Calculated properties

crystal; space group; system; theory; remark; result; expt.
HfO2; Pca21; Sr on Hf's site next to interstitial H; HSE06; the host may rearrange around Sr_Hf–H_i(+1); "charge-state transition level (1+/1−) referenced to the VBM 1.05 eV; charge-state transition level (1+/1−) under the CBM 5.04 eV"; -
Zr₂CuSi; P2₁/m; -; r²SCAN; metallic, and in good metals electrons carry most of the heat; "B/G 1.93; longitudinal sound velocity vL 6.07 km s⁻¹; transverse acoustic velocity 3.36 km s⁻¹; Debye-averaged speed of sound 3.74 km s⁻¹; Debye temperature 426 K; κph,min 1.0 W/m·K"; -
KAgSe; P6₃/mmc; -; r2SCAN+rVV10; -; "K-site Vzz -0.39 ×10²¹ V/m²; asymmetry parameter of the electric field gradient at K 0.00; unsigned quadrupole coupling constant (QCC) of K 0.572 MHz; K NQR frequency ν_NQR (highest line) 0.286 MHz; Ag-site Vzz 18.9 ×10²¹ V/m²; asymmetry parameter of the electric field gradient at Ag 0.00"; -
YCo₂Sn₂; P2₁/m; -; r²SCAN; -; computed band-gap energy (incl. SOC) 0.00 eV; -
BaCaCuF6; Imma; -; r²SCAN; -; "B/G 4.09; longitudinal sound velocity vL 4.66 km s⁻¹; transverse acoustic velocity 2.00 km s⁻¹; Debye-averaged speed of sound 2.26 km s⁻¹; Debye temperature 275 K; κph,min 0.80 W/m·K"; -
Na₃CrTi₂S₆; C2/m; -; r²SCAN; -; "Fermi-level DOS projected onto Cr 3d orbitals (per eV per Cr atom) 0.20; Fermi-level DOS projected onto Ti 3d orbitals (per eV per Ti atom) 1.45; Fermi-level DOS projected onto S 3p orbitals (per eV per S atom) 0.070"; -
Ge₅F₁₂; P2₁/c; -; r2SCAN+rVV10; -; mean atomic volume 14 Å3/atom; volume 15.12 Å³/atom (diffraction)
ScMn₂Sn₂; I4/mmm; -; r²SCAN; -; "mean Bader charge on scandium atoms 1.51 e; mean Bader charge on manganese atoms 0.39 e; mean Bader charge on tin atoms -1.15 e"; -